Simulation summary

| Crystal | Symmetry | Functional | Entropy at 298.15 K [J/(mol K)] | experiment |
|---|---|---|---|---|
| InAl2PAs2 | P3m1 | DFT (r2SCAN) | 170.64 | - |
| WZ AlAs | - | DFT (r2SCAN) | 53.32 | AlAs (F-43m): standard entropy = 60.25 J/(mol K) (298.15 K) |
| HfTeH2 | R3m | PET-OMAD-S (machine-learned potential) | 75.52 | - |
| C40 CrSi2 | - | PET-OMAD-S (machine-learned potential) | 53.76 | standard entropy = 13.96 cal/(mol K) (298 K) |
| CaS2 | I4/mcm | DFT (r2SCAN) | 83.19 | - |
| theta-Al2Cu | I4/mcm | DFT (r2SCAN) | 82.50 | - |
| WIr | P4/mmm | DFT-PBEsol | 70.88 | - |
| SrCa2Te3 | P-3m1 | PET-OMAD-S (machine-learned potential) | 255.36 | - |
| WMo2Ta | P4/mmm | PET-OMAD-S (machine-learned potential) | 125.88 | - |
| Nb2MoRu | P4/mmm | PET-OMAD-S (machine-learned potential) | 121.48 | - |
| TiCu2 | P6/mmm | PET-OMAD-S (machine-learned potential) | 92.25 | - |
| K4CdP2 | R-3m | PET-OMAD-S (machine-learned potential) | 302.68 | - |
| ScSe | P-6m2 | DFT-PBEsol | 64.30 | - |
| TiAlC2 | P4/mmm | DFT (r2SCAN) | 60.44 | - |
| MoIr | P4/mmm | PET-OMAD-S (machine-learned potential) | 68.30 | - |
| TiRuPtAl | P4mm | PET-OMAD-S (machine-learned potential) | 120.96 | - |
| Ca3STe2 | P-3m1 | DFT (r2SCAN) | 218.64 | - |
| AuCu | R-3m | DFT (r2SCAN) | 87.80 | Cu0.5Au0.5 (P4/mmm): standard entropy = 40.97 J/(mol K) (298.15 K, isothermal calorimetry) |
| wurtzite AlN | P63mc | DFT-PBEsol | 20.90 | standard entropy = 20.2 J/(mol K) (298.15 K, evaluated compilation) |
| PbTe | P63/mmc | DFT-PBEsol | 110.66 | PbTe (altaite, Fm-3m): standard entropy = 110 J/(mol K) (298.15 K) |
| TaAl | P63/mmc | DFT-PBEsol | 60.54 | - |
| NbPt | P4/mmm | DFT (r2SCAN) | 69.78 | - |
| ordered ScSe0.5S0.5 | R3m | DFT-PBEsol | 56.70 | - |
| Al2CS | P-4m2 | PET-OMAD-S (machine-learned potential) | 66.52 | - |